Researchers measured C7H10O4 (C2, Z = 4, 298 K, diffraction) and found that its unit cell volume is 754 Å³.

When ScH2 (Fm-3m, Z = 4, 298 K, X-ray powder diffraction) is measured, the unit cell volume is 109 Å³.

When NdP (Fm-3m, Z = 4, diffraction) is measured, the unit cell volume is 201 Å³.

When Ba3Fe3Se7 (P63mc, 26 atoms per cell, diffraction) is measured, the unit cell volume is 752 Å³.

Researchers measured Ag2SO4 (Fddd, 56 atoms per cell, diffraction) and found that its unit cell volume is 759 Å³.

Researchers measured Nb2FeO6 (Pbcn, 36 atoms per cell, diffraction) and found that its unit cell volume is 415 Å³.

When Be13U (cF112, Fm-3c, Z = 8) is measured, the unit cell volume is 1080 Å³.

When RbGe (P-43n, 64 atoms per cell, 296 K, diffraction) is measured, the unit cell volume is 2300 Å³.

Researchers measured Yb3Ge5 (Th3Pd5 type, P-62m, 8 atoms per cell, X-ray powder diffraction) and found that its unit cell volume is 169 Å³.

Researchers measured Al4Cu2O7 (F-43m, 52 atoms per cell, diffraction) and found that its unit cell volume is 530 Å³.

When LuBiPt (F-43m, Z = 4, single crystal, X-ray diffraction) is measured, the unit cell volume is 285 Å³.

Researchers measured C3H6P2O3 (Pmn21, Z = 2, 173 K, diffraction) and found that its unit cell volume is 311 Å³.